When monoclinic LaMgMnSnO6 (Pc, no. 7) is calculated with r2SCAN+U, the Mn–O nearest-neighbor distance is 1.88 angstrom, the Sn–O nearest-neighbor distance is 2.03 angstrom, the Mg–O nearest-neighbor distance is 2.08 angstrom and the La–O nearest-neighbor distance is 2.31 angstrom.

When tetragonal Ti8In (I4/mmm, no. 139) is calculated with r2SCAN, the formation energy is -0.05 eV/atom.

When rhombohedral Zn2MnAl3S8 (R-3m, no. 166) is calculated with HSE06, the calculated VBM–CBM gap is 0.00 eV.

When orthorhombic UCoGe (Pnma, no. 62) is calculated with r2SCAN, the formation energy is -0.40 eV/atom.

When hexagonal Ca2Pd6Sb3 (P-62m, no. 189) is calculated with r2SCAN, the bandwidth of hyperbolic dispersion is 0.00 eV and the mean interband ε″ (800–2500 nm) is 34.

We ran r2SCAN on tetragonal Zn2SiSe4 (I-42m, no. 121) and found that its strongest IR peak position is 422 cm⁻¹, its absolute infrared intensity of the most intense band is 587 km/mol, its combined IR intensity of all vibrational modes is 1652 km/mol and its highest longitudinal-optic (LO) polar mode frequency is 440 cm⁻¹.

We ran r2SCAN on tetragonal TaNb5W4 (P4/mmm, no. 123) and found that its Re(ε) at 633 nm is -2.9 and its imaginary part of the dielectric constant at a wavelength of 633 nm is 22.

We ran r2SCAN with spin–orbit coupling on hole carriers in monoclinic Cu2HgSiSeS3 (Cm, no. 8) (remark: The undoped crystal's own electrons and holes change the coefficient by 10 μV/K or more up to 10¹⁸ per cm³ at 600 K and up to 10¹⁹ at 900 K, and the second set's often at heavier doping and lower temperature too. Those values, of which some even have their sign reversed, hang on the gap, and on giving electrons and holes the same relaxation time. r2SCAN usually makes a gap too narrow. HSE06 gives these bands a gap of 1.39 eV) and found that its maximum PF/τ at 300 K is 27 ×10¹⁰ W/(m K² s), its maximum PF/τ at 600 K is 63 ×10¹⁰ W/(m K² s) and its maximum PF/τ at 900 K is 80 ×10¹⁰ W/(m K² s).

When tetragonal copper cobaltite (CuCo2O4) (I4_1/amd, no. 141) is calculated with r2SCAN+U, the site magnetic moment (max.) is 0.67 μ_B, the Js is 0.00 T and the energy by which FM order is favored over the best competing order is -17 meV per magnetic atom.

When rhombohedral LiSr4Tl3 (R-3m, no. 166) is calculated with r2SCAN, the DOS at EF is 0.49 per eV per atom.

We ran PET-OMAD-S (machine-learned potential) on trigonal In2Al2PSb3 (P3m1, no. 156) and found that its volume is 29.3 Å³/atom.

We ran r2SCAN on Os2AsP3 (Pm) and found that its electron density-of-states effective mass is 1.4 m_e, its 300 K effective density of conduction-band states NC is 4.2e+19 cm^-3, its splitting between the lowest and second-lowest conduction bands is 0.34 eV, its mh is 1.1 m_e, its m*_DOS,h is 2.2 m_e and its 300 K effective density of valence-band states NV is 8.1e+19 cm^-3.

When monoclinic CuRh(SO4)2 (C2/m, no. 12) is calculated with r2SCAN, the S–O nearest-neighbor distance is 1.45 angstrom, the Cu–O nearest-neighbor distance is 1.96 angstrom and the Rh–O nearest-neighbor distance is 2.04 angstrom.

When LiVO3 (R3c) is calculated with r2SCAN+rVV10, the incompressibility is 113 GPa.

We ran PET-MAD-S 1.6 (machine-learned potential) on Ga3Pt2 (P-3m1) and found that its volume is 16.4 Å³/atom. Measurements on Ga3Pt2 (P-3m1) find a volume of 15.95 Å³/atom (diffraction).

We ran r2SCAN with spin–orbit coupling on monoclinic C4H10N4O2 (P2_1/c, no. 14) and found that its valence-band spin splitting is 0.00 meV, its coefficient α of the SOC-induced valence-band spin splitting is 0.00 eV Å, its magnitude of the conduction-band spin splitting is 0.00 meV and its spin-splitting coefficient αCB is 0.00 eV Å.

When orthorhombic Ca2Mn2As2PH (Cmcm, no. 63) is calculated with HSE06, the calculated VBM–CBM gap is 1.07 eV.

We ran r2SCAN on tetragonal FeNiSn4 (P4/mcc, no. 124) and found that its zz component of the Fe electric-field-gradient tensor in its principal axis system is 0.35 ×10²¹ V/m², its EFG asymmetry parameter η at the Fe site is 0.00, its zz component of the Ni electric-field-gradient tensor in its principal axis system is -3.54 ×10²¹ V/m², its EFG asymmetry parameter η at the Ni site is 0.00, its magnitude of e²qQ/h at the Ni site is 13.9 MHz and its highest zero-field quadrupole resonance frequency of the Ni nuclei is 6.93 MHz.

When Te(As) (site 6 of 6) in monoclinic Ga4PAs3 (Cm, no. 8) (1 in every 12 substituted) is calculated with r2SCAN, the lattice parameter a is 26.20 angstrom, the lattice parameter b is 4.013 angstrom, the c-axis length is 6.919 angstrom, the mean dopant-site bond length (CN = 4) is 2.679 angstrom and the volume change per atom is 2.536 %.

When Cu4NiSi2S7 (P1) (at 600 K) is calculated with r2SCAN, the phonon frequency below which 50% of the heat is carried is 36 cm⁻¹ and the phonon frequency below which 90% of the heat is carried is 61 cm⁻¹.

When H(i) in monoclinic BaV2TeO8 (P2_1/c, no. 14) is calculated with HSE06, the (+/0) charge transition level above the VBM is 1.53 eV and the (+/0) charge transition level below the CBM is 2.35 eV.

When rhombohedral tantalum(II) oxide (TaO) (R-3m, no. 166) is calculated with r2SCAN, the total magnetic moment per atom is 0.00 μB/atom.

We ran r2SCAN on orthorhombic Pd3Cu5 (Cmmm, no. 65) (uniaxial strain ε = +0.8% along [001]) and found that its frequency of the lowest Γ-point optical mode (negative values denote imaginary frequencies) is 69.76 cm⁻¹.

We ran r2SCAN on monoclinic Ru2Si (C2/m, no. 12) and found that its position of the reflectivity dip is 700 nm and its reflectance at the dip minimum is 58 %.